First-principles data

crystal  symmetry  system  method  calculated band-gap energy [eV]  experiment
barium vanadium fluoride BaV$_2$F$_{12}$  P1  -  HISS  5.82  -
beryllium zinc cadmium sulfide BeZn$_2$CdS$_4$  P-42m  -  evGW0@r²SCAN  3.65  -
Rb3Mg2Br2Cl5  I4/mmm  -  r²SCAN+rVV10  5.17  -
Rb$_5$AsS$_4$Cl$_2$  Amm2  -  r²SCAN+rVV10  2.53  -
tantalum rhodium germanide TaRhGe  F-43m  -  HSE06 hybrid DFT  1.73  -
YNb2B6  P6/mmm  (10-10) surface, 9.4 Å film  HISS  0.00  -
rhombohedral Fr2ICl  R-3m, No. 166  -  HSE06 hybrid DFT  4.61  -
tricalcium tungstate  R-3  -  HSE06 hybrid DFT  4.91  Ca3WO6 (P21/c): band gap = 3.6 eV (powder, diffuse reflectance)